{"compound": "Sc3Hf3FeAs2", "space_group": "P-62m", "method": "r2SCAN meta-GGA", "Hf quadrupolar coupling constant C_Q (absolute value) [MHz]": 683, "position of the highest-frequency peak in the hafnium NQR spectrum [MHz]": 146, "electric field gradient V_zz at Fe [×10²¹ V/m²]": -1.84, "asymmetry parameter of the electric field gradient at Fe": 0.00, "electric field gradient V_zz at As [×10²¹ V/m²]": -0.27, "asymmetry parameter of the electric field gradient at As": 0.00}
{"compound": "rhombohedral EuOF", "system": "temp. 300 K", "method": "r2SCAN meta-GGA", "lattice thermal conductivity κ_L in the a direction [W m⁻¹ K⁻¹]": 9.3, "lattice thermal conductivity along [010] [W m⁻¹ K⁻¹]": 9.3, "lattice thermal conductivity along the c axis [W m⁻¹ K⁻¹]": 6.3}
{"compound": "GaIrS", "space_group": "Pmn21", "system": "(011) surface, ending in half a plane of Ga over S and, on the other side, ending in half a plane of Ga over S and Ir", "method": "r2SCAN meta-GGA", "mean surface excess energy per unit area [J/m²]": 1.41, "mean direction-averaged surface stress (tensile positive) [N/m]": 0.2}
{"compound": "CaHg2TeO6", "space_group": "R-3", "method": "r2SCAN meta-GGA", "V/N [A^3/atom]": 13.4}
{"compound": "BaFeSeO6", "space_group": "P312", "system": "on the lattice of BaFeTeO6", "method": "DFT (PBEsol)", "remark": "doubtful", "largest local magnetic moment (spin contribution) [μB]": 1.683}
{"compound": "Y3ScO6", "space_group": "R-3", "system": "fluorine dopant on an oxygen site (F_O), 18f lattice site located at 0.03, 0.21, 0.4", "method": "r2SCAN with HSE06 band edges", "FWHM at 300 K of the luminescence from hole capture by a centre of charge 0 [eV]": 0.68}
{"compound": "CaPtSbO6", "space_group": "P-31c", "method": "r2SCAN meta-GGA", "Sb quadrupolar coupling constant C_Q (absolute value) [MHz]": 97.5, "position of the highest-frequency peak in the antimony NQR spectrum [MHz]": 29.2, "electric field gradient V_zz at O [×10²¹ V/m²]": -9.62, "asymmetry parameter of the electric field gradient at O": 0.94, "O quadrupolar coupling constant C_Q (absolute value) [MHz]": 5.96, "position of the highest-frequency peak in the oxygen NQR spectrum [MHz]": 1.59}
{"compound": "BeMnGa4Se8", "space_group": "P-4", "method": "r2SCAN meta-GGA", "mean Bader effective charge Q_B of Be [e]": 1.63, "mean Bader effective charge Q_B of Mn [e]": 1.11, "mean Bader effective charge Q_B of Ga [e]": 1.08, "mean Bader effective charge Q_B of Se [e]": -0.88}
{"compound": "stannite-type Cu2HgSiTe4", "method": "r2SCAN+rVV10", "rigidity modulus [GPa]": 24, "Young modulus [GPa]": 63}
{"compound": "BaPd6Sb4", "space_group": "P-6m2", "method": "r2SCAN meta-GGA", "reflectance (λ = 450 nm) [%]": 39, "reflectance (λ = 550 nm) [%]": 45, "reflectance (λ = 633 nm) [%]": 55, "reflectance (λ = 650 nm) [%]": 57}
{"compound": "Rb5TlC2O6F2", "space_group": "Pm", "method": "r2SCAN meta-GGA", "lowest Γ-point phonon frequency excluding acoustic modes (imaginary reported as negative) [1/cm]": -57.49, "mean high-frequency relative permittivity": 2.546, "mean long-wavelength refractive index": 1.596}
{"compound": "CoMn2TiO6", "space_group": "R3", "method": "r2SCAN+U", "energy above hull (E_hull) [meV atom⁻¹]": 38, "ρ_calc [g/cm3]": 5.03}
{"compound": "CaTaIr", "space_group": "P4/nmm", "method": "r2SCAN meta-GGA", "bulk modulus K [GPa]": 88}
{"compound": "monazite-type CaSO4", "system": "electrons", "method": "HSE06 + SOC", "Seebeck coefficient S at T = 600 K and doping concentration 1e+18 cm⁻³ [μV/K]": -497, "Seebeck coefficient S at T = 600 K and doping concentration 1e+19 cm⁻³ [μV/K]": -302, "Seebeck coefficient S at T = 600 K and doping concentration 1e+20 cm⁻³ [μV/K]": -132}
{"compound": "LaYGa4", "space_group": "I-4m2", "method": "r2SCAN meta-GGA", "rigidity modulus [GPa]": 53.6, "Young modulus [GPa]": 131, "Poisson's ratio ν": 0.22, "ρ_calc [g/cm3]": 6.28, "bulk modulus B [GPa]": 77.6, "A^U": 0.21}
{"compound": "MgNiIr2", "space_group": "C2/m", "method": "r2SCAN meta-GGA", "partial DOS of Ni 3d states at E_F per eV and Ni atom": 0.99, "partial DOS of Ir 5d states at E_F per eV and Ir atom": 1.02}
{"compound": "KNd(SO4)2·H2O", "space_group": "P21/c", "method": "r2SCAN meta-GGA", "bulk modulus K [GPa]": 37}
{"compound": "CuZn2GaTe4", "space_group": "I-42m", "system": "interstitial hydrogen atom (H_i)", "method": "r2SCAN, against HSE06's band edges", "donor transition level below the conduction band minimum [eV]": 0.89, "acceptor ionization energy [eV]": 0.80, "depth of the deepest CTL from the closest band edge [eV]": 0.80, "formation energy of H_i⁺ at the VBM [eV]": 1.25}
{"compound": "Hf3NiAl3Ge2", "space_group": "P-62m", "method": "r2SCAN meta-GGA", "reflectance (λ = 450 nm) [%]": 48, "reflectance (λ = 550 nm) [%]": 51, "reflectance (λ = 633 nm) [%]": 54, "reflectance (λ = 650 nm) [%]": 54}
{"compound": "PdTeSe4", "space_group": "C2/m", "method": "r2SCAN+rVV10", "bulk modulus K [GPa]": 24}
{"compound": "lithiotantite (LiTa3O8)", "system": "neutral lithium vacancy (V_Li), Li-rich", "method": "r2SCAN meta-GGA", "defect formation energy [eV]": 5.88}
{"compound": "ordered NiCd0.5Zn0.5Se2", "space_group": "I-42m", "method": "vdW-DF2", "density of states within about 0.2 eV of the Fermi energy [states/eV per atom]": 0.884}
{"compound": "Hg3AsS4Cl", "space_group": "P63mc", "method": "HSE06 hybrid DFT", "theoretical band gap [eV]": 2.43, "measured": "band gap = 2.41 eV (optical absorption)"}
{"compound": "PdZn3", "space_group": "I4/mmm", "method": "N12", "V/N [A^3/atom]": 14.0}
{"compound": "HfMoAl", "space_group": "Imma", "method": "r2SCAN meta-GGA", "plasma frequency [eV]": 4.27, "rms electron group velocity at E_F [×10⁵ m/s]": 4.16, "ρλ [×10⁻¹⁶ Ω m²]": 12.3, "ħω_p,min [eV]": 4.05, "ω_p,max [eV]": 4.49, "electrical resistivity times electron mean free path (ρ·λ) for transport along the best axis [×10⁻¹⁶ Ω m²]": 11.5}
{"compound": "Ca2Sn3O8", "space_group": "C2/m", "method": "r2SCAN meta-GGA", "ρ_calc [g/cm3]": 5.20, "signed distance to the hull of all other phases (positive above) [meV atom⁻¹]": 17, "crystal binding energy relative to isolated atoms [eV/atom]": 5.16}
{"compound": "Ba2InO4", "space_group": "I4/mmm", "method": "r2SCAN meta-GGA", "In–O nearest-neighbor distance [Å]": 2.11, "Ba–O nearest-neighbor distance [Å]": 2.58}
{"compound": "RbTl2NpCl8", "space_group": "P2/m", "method": "r2SCAN+rVV10", "partial DOS of Tl 6s states at E_F per eV and Tl atom": 0.30, "partial DOS of Tl 6p states at E_F per eV and Tl atom": 0.021, "partial DOS of Np 6d states at E_F per eV and Np atom": 0.040, "partial DOS of Np 5f states at E_F per eV and Np atom": 0.25, "partial DOS of Cl 3p states at E_F per eV and Cl atom": 0.13}
{"compound": "Hf2N2Se", "space_group": "P63/mmc", "system": "(0001)-plane biaxial strain: +1.6%", "method": "mBJ", "m_h* (harmonic average over directions) [m₀]": 0.486}
{"compound": "RbCeMnO4", "space_group": "Imma", "method": "r2SCAN + SOC", "magnetic polarization J (spin only) [T]": 0.42}
{"compound": "InGeTe2", "space_group": "R-3m", "system": "uniaxial strain ε = -1% along [1-100]", "method": "PET-OMat-S (machine-learned potential)", "lowest Γ-point phonon frequency excluding acoustic modes (imaginary reported as negative) [1/cm]": 50.22}
{"compound": "ScPd2", "space_group": "C2/m", "method": "r2SCAN meta-GGA", "Im ε_inter at ħω = 3 eV": 15, "Im ε_inter at ħω = 5 eV": 9.4}